{"compound": "Cs2CuCl4", "space_group": "Pnma", "method": "DFT (LDA)", "elastic stiffness constant C33 [GPa]": 33.4, "elastic stiffness constant C44 [GPa]": 2.0, "elastic stiffness constant C66 [GPa]": 3.8}
{"compound": "AgInGeSe4", "space_group": "I-4", "method": "r2SCAN+rVV10 and r2SCAN", "Raman shift of the strongest line [1/cm]": 172, "percent area of the most intense Raman band": 30, "Raman scattering efficiency of the most intense mode [×10⁻⁹ per cm per sr]": 6500, "total Raman efficiency S_tot [×10⁻⁹ per cm per sr]": 21000, "Tr(ε_∞)/3": 7.88}
{"compound": "BaYb2NiO5", "space_group": "Immm", "method": "DFT-HSE06", "maximum magnitude of the atomic-sphere moment μ(Ni) [Bohr magnetons]": 1.62, "maximum magnitude of the atomic-sphere moment μ(Yb) [Bohr magnetons]": 0.98}
{"compound": "Li8Ta2O9 (lithium tantalum oxide)", "space_group": "P-1", "system": "interstitial O", "method": "r2SCAN with HSE06 band edges", "double acceptor level (−/2−) above E_v [eV]": 2.56, "double acceptor level (−/2−) below E_c [eV]": 3.00}
{"compound": "D022 NbAl3", "space_group": "I4/mmm", "method": "DFT-r2SCAN", "average phonon frequency of the Nb atoms [1/cm]": 209, "average phonon frequency of the Al atoms [1/cm]": 284}
{"compound": "FeSbS", "space_group": "Pbca", "method": "DFT-r2SCAN", "principal component of the electric field gradient at the sulfur site [×10²¹ V/m²]": -4.57, "S-site field-gradient asymmetry parameter": 0.30, "absolute value of the nuclear quadrupole coupling constant of sulfur [MHz]": 7.68, "highest nuclear quadrupole resonance frequency of sulfur [MHz]": 3.89}
{"compound": "S0.133Te0.867", "space_group": "P3121", "system": "random alloy", "method": "DFT-HSE06", "calculated band gap [eV]": 0.8}
{"compound": "AlB2-type YSi2 (11-20)/AlAs (110)", "method": "r2SCAN+rVV10", "shortest interatomic distance across the interface [angstrom]": 2.48, "interface dipole Δ [eV]": -0.74}
{"compound": "In3SnO6 (indium tin oxide)", "space_group": "R-3", "system": "at 300 K", "method": "DFT-r2SCAN", "median free path of the heat carriers [nm]": 53, "median v_g (heat carriers) [km/s]": 2.8, "κ-weighted median phonon relaxation time [ps]": 15}
{"compound": "zircon-type TbAsO4", "method": "DFT-r2SCAN", "formation energy per atom [eV atom⁻¹]": -2.6}
{"compound": "LiZn8Al21Te40", "space_group": "P-4", "method": "DFT-HSE06", "mean atomic volume [A^3/atom]": 31}
{"compound": "Y-Sc-Al compound YScAl", "space_group": "P-62m", "method": "DFT-r2SCAN", "unscreened plasma frequency [eV]": 2.77, "rms Fermi velocity ⟨v_F²⟩^(1/2) [×10⁵ m/s]": 3.15, "resistivity–mean free path product (ρλ) [×10⁻¹⁶ Ω m²]": 22.4, "minimum plasma frequency [eV]": 1.01, "maximum plasma frequency [eV]": 4.58, "ρ_0λ along the best axis [×10⁻¹⁶ Ω m²]": 8.57}
{"compound": "ordered LaAg2Ga0.5Al1.5", "space_group": "P-4m2", "method": "DFT-r2SCAN", "modulus of rigidity [GPa]": 31.4, "modulus of elasticity in tension [GPa]": 83.6, "Poisson's coefficient ν": 0.33, "crystal density [g/cm^3]": 6.70, "K [GPa]": 81.8, "universal anisotropy index A^U": 0.67}
{"compound": "Sc-Rh-Cu-Zn compound ScRhCuZn", "space_group": "I-4m2", "method": "DFT-r2SCAN", "C11 [GPa]": 170, "C12 [GPa]": 119, "C13 [GPa]": 124, "C33 [GPa]": 175, "C44 [GPa]": 69.3, "C66 [GPa]": 86.6}
{"compound": "Cs2AgSc3F12 (cesium silver scandium fluoride)", "space_group": "R-3m", "method": "r2SCAN shifted to the HSE06 gap", "direct-transition absorption onset at α = 1 × 10⁴ cm⁻¹ [eV]": 6.11, "calculated offset of the absorption onset above the band gap [eV]": 0.59, "direct-transition absorption onset at α = 10 × 10⁴ cm⁻¹ [eV]": 8.79, "optical absorption coefficient for vertical transitions at a wavelength of 589 nm [per μm]": 0.00, "ideal solar conversion efficiency of a 0.5 micron thick PV cell without phonon-assisted absorption [%]": 0.0}
{"compound": "CaYbH2Cl2", "space_group": "P4mm", "method": "DFT-r2SCAN", "remark": "without LO-TO splitting", "highest-frequency Γ mode without LO–TO splitting [1/cm]": 1045}
{"compound": "Ho-Ni-Sn compound Ho2NiSn6", "space_group": "Cmmm", "method": "DFT-r2SCAN", "imaginary part of the interband dielectric function at 3 eV": 18, "imaginary part of the interband dielectric function at 5 eV": 7.8}
{"compound": "Ba2GeBi2", "space_group": "P21/c", "method": "DFT-HSE06", "calculated E_g (direct) [eV]": 0.65, "calculated E_gap with SO coupling [eV]": 0.29, "calculated minimum direct band gap with spin-orbit coupling [eV]": 0.47}
{"compound": "KInSiS4", "space_group": "Cmcm", "method": "r2SCAN+rVV10", "principal component of the electric field gradient at the potassium site [×10²¹ V/m²]": 2.83, "K-site field-gradient asymmetry parameter": 0.64, "absolute value of the nuclear quadrupole coupling constant of potassium [MHz]": 4.12, "highest nuclear quadrupole resonance frequency of potassium [MHz]": 2.20, "principal component of the electric field gradient at the indium site [×10²¹ V/m²]": 6.30, "In-site field-gradient asymmetry parameter": 0.12}
{"compound": "Cm ScAl3N4(010) [wurtzite (11-20)] on P2/c GdTaO4(001)", "method": "r2SCAN+rVV10", "work per unit area to separate the interface into two free surfaces [J m⁻²]": 2.78, "shortest interatomic distance across the interface [angstrom]": 1.79, "interface dipole Δ [eV]": -1.64}
{"compound": "YPd4Au3", "space_group": "Pmma", "method": "DFT-r2SCAN", "4d-projected local density of states at the Fermi level per eV per yttrium atom": 0.32, "4d-projected local density of states at the Fermi level per eV per palladium atom": 0.19, "5d-projected local density of states at the Fermi level per eV per gold atom": 0.089}
{"compound": "NaBC", "space_group": "P63/mmc", "system": "+3% biaxial strain in the (0001) plane, other dimensions held", "method": "DFT-r2SCAN", "ΔE vs. the undeformed cell [meV per atom]": 28.50, "average in-plane stress (tensile positive) [GPa]": 15.05}
{"compound": "Ir-Cu-Sn compound Ir2CuSn", "space_group": "Fm-3m", "method": "DFT-r2SCAN", "mean atomic volume [A^3/atom]": 15}
{"compound": "C4H5F3O3", "space_group": "P-1", "system": "at 3 GPa", "method": "TPSSh", "calculated minimum direct band gap [eV]": 6.235}
{"compound": "Ta2C (0001)/ScGe (001), fit 3", "method": "r2SCAN+rVV10", "work per unit area to separate the interface into two free surfaces [J m⁻²]": 3.53, "shortest interatomic distance across the interface [angstrom]": 2.61, "Φ(Ta2C) − Φ(ScGe) [eV]": 1.34}
{"compound": "Zr-Zn-Ga compound Zr2ZnGa5", "space_group": "I4/mmm", "system": "(101) slab", "method": "DFT-r2SCAN", "specific surface energy [J m⁻²]": 0.9}
{"compound": "ZrTeH2", "space_group": "R3m", "method": "DFT-PBEsol", "mean atomic volume [A^3/atom]": 14}
{"compound": "C4H16Cl2N2O10", "space_group": "P21/c", "method": "r2SCAN+rVV10", "mean atomic volume [A^3/atom]": 9, "observed": "volume 9.26 Å³/atom (293 K, diffraction)"}
{"compound": "As2Se5", "space_group": "Fdd2", "method": "r2SCAN and r2SCAN+rVV10", "ε_∞": 6.38, "ionic contribution to the dielectric constant": 0.89, "refr. index": 2.53, "birefringence magnitude": 0.196, "sub-gap reflectivity R": 0.187, "α_e [Å³ per formula unit]": 32.8, "observed": "As2Se5 (amorphous, glass): refractive index 2.653 (at 5000 nm)"}
{"compound": "Sn5W8O22 (tin tungsten oxide)", "space_group": "P63/m", "system": "missing O atom, site 2a at 0 0 0.25, in the growth that favours it most", "method": "r2SCAN with HSE06 band edges", "formation energy with the Fermi level at midgap [eV]": 0.97}
{"compound": "HfO2", "space_group": "Pca21", "system": "at 300 K", "method": "DFT-r2SCAN", "κ_lat [W/(m K)]": 11, "k_L (no isotope scattering) [W/(m K)]": 11, "phonon thermal conductivity for a grain size of 100 nm [W/(m K)]": 6.9, "thermal diffusivity due to phonons [mm²/s]": 3.9, "volumetric heat capacity at constant volume [MJ/(m³ K)]": 2.82, "heat-capacity-weighted phonon–phonon linewidth in per cent of frequency": 1.7, "observed": "HfO2 (phase not stated): thermal conductivity 1.73 W/(m K) (ceramic, density 9.0 g/cm3)"}
{"compound": "KTl3Br6", "space_group": "P21/c", "method": "r2SCAN+rVV10", "m_h* along b [m_e]": 2.0, "effective hole mass along a direction tilted 6° from the normal to the b–c plane [m_e]": 2.7, "m* of holes at 6° from the c-axis [m_e]": 4.6}